First-principles data

compound; symmetry; system; method; result; experiment
Sr2Pd2Sn; C2/c, monoclinic; -; r²SCAN; "width of the energy range where the principal components of Re ε differ in sign 0.00 eV; absorptive part ε_2 of the interband dielectric function averaged from 800 to 2500 nm 26"; -
Sn2PtS6; P-3m1, trigonal; -; rev-vdW-DF2; lowest q = 0 optical phonon frequency ν_opt (minus sign if imaginary) 25.01 cm⁻¹; -
Y4Pt3Zn; Pmm2, orthorhombic; -; r²SCAN; "elastic constant C44 41.7 GPa; elastic constant C55 23.5 GPa; elastic constant C66 43.6 GPa"; -
Na2CaThF8; I-4m2, tetragonal; -; HSE06; "calculated minimum direct band gap 9.15 eV; calculated E_g (with SOC) 9.12 eV; calculated min. direct gap (incl. SOC) 9.14 eV"; -
Pb2Hg2Se3Te; P3m1; -; N12-SX; electron band mass 0.15 mₑ; -
monoclinic arsenic(III) telluride; -; sheared by +4.5% between the [001] and [010] axes; M06-2X; calculated E_g (direct) 2.467 eV; unstrained As2Te3 (C2/m): band gap 0.43 eV
BaCu2O2; I41/amd, tetragonal; -; r²SCAN; "dE_g/dP 12.5 meV/GPa; calculated band-gap deformation potential dE_g/d ln V -0.91 eV; calculated dE_g^dir/d ln V -0.91 eV; bulk modulus −V(∂P/∂V) 72.7 GPa"; -
Cu2FeRh3O7; R3m, rhombohedral; -; r²SCAN+U; V/N 11.5 Å³/atom; -
potassium yttrium diphosphate (KYP2O7); Cmcm, orthorhombic; mobile electrons; HSE06+SOC; "(S²σ/τ)_max at T = 300 K 3.0 ×10¹⁰ W/(m K² s); (S²σ/τ)_max at T = 900 K 15 ×10¹⁰ W/(m K² s)"; -
Ca2Au3; Immm, orthorhombic; -; r²SCAN; "intraband plasma frequency 5.10 eV; r.m.s. Fermi speed 7.72 ×10⁵ m/s; product of electrical resistivity ρ and carrier mean free path λ 15.7 ×10⁻¹⁶ Ω m²; ħω_p,min 4.58 eV; maximum plasma frequency 5.94 eV; ρλ product along the best axis 12.0 ×10⁻¹⁶ Ω m²"; -
BiSc2NpO8; Cmmm, orthorhombic; -; r²SCAN; "effective electron mass in the b direction 0.18 mₑ; m_e*[100] 46 mₑ; effective mass of electrons along the crystallographic c axis 49 mₑ"; -
film of C2/c Y2GeO5(110) on Fd-3m C(100); -; -; r²SCAN+rVV10; "work of interfacial separation 1.93 J m-2; shortest interatomic distance across the interface 1.39 Å; interface dipole Δ -1.59 eV"; -
defect chalcopyrite zinc indium telluride; -; -; ensemble Monte Carlo (on r²SCAN's valleys corrected by HSE06); electron v_d (100 kV/cm) 0.47 10⁷ cm/s; -
CsLi2BS3; Pnma, orthorhombic; -; HSE06; "calculated minimum direct band gap 4.23 eV; calculated E_g (with SOC) 4.15 eV"; -
Cd4Te2SeS; I-42m, tetragonal; cadmium-site samarium, in the growth environment that most promotes this defect; r²SCAN+rVV10 with HSE06 band edges; "E_form at the VBM (q = +1) 0.52 eV; E_form at the VBM (q = 0) 1.88 eV"; -
Ta4Nb4NiPd3; I4mm, tetragonal; at p = 6 GPa; r²SCAN; volume change -2.768 %; -
Rb2Au5In3; C2/m; -; r²SCAN; "density ρ 9.54 g/cm^3; energy above the convex hull of competing phases 43 meV/atom; cohesion energy 2.90 eV atom⁻¹; total DOS at the Fermi energy 0.33 per eV per atom"; -
PtGe2Te2Se2; C2/m, monoclinic; -; r²SCAN+rVV10; "valence band DOS mass 0.82 mₑ; VB effective density of states at 300 K 1.9e+19 cm^-3; energy separation ΔE to the next valence band 0.20 eV"; -
CaAuSb; P63mc, hexagonal; (10-10) slab, AuSb-terminated, with 2 Ca beneath; r²SCAN; scalar surface stress ½ Tr f (positive if tensile) 0.1 N/m; -
Ba2ScBiO6; R-3; +2% biaxial strain in the (0001) plane; WC; calculated bandgap 1.78 eV; -
La6AgSn; I4/mmm, tetragonal; -; r²SCAN; "unscreened Drude plasma energy 2.51 eV; lowest principal unscreened plasma frequency 2.30 eV; position of the lowest plasmon resonance 10.64 eV; LSPR quality factor −ε′/ε″ (λ = 633 nm) 0.42; α_s (opaque sample) 34 %; luminous transmittance of a 10 nm thick film 23 %"; -
CaCu2Ga; R-3m, rhombohedral; -; r²SCAN; incompressibility 64 GPa; -
Ca3Au8Bi; P3m1, trigonal; -; r²SCAN; "Ca-3d N(E_F) per eV per Ca atom 0.24; Au-5d N(E_F) per eV per Au atom 0.069; Bi-6s N(E_F) per eV per Bi atom 0.030; Bi-6p N(E_F) per eV per Bi atom 0.50"; -
Mg2IrZn; Pmmn; -; r²SCAN; DOS at the Fermi level 0.38 per eV per atom; -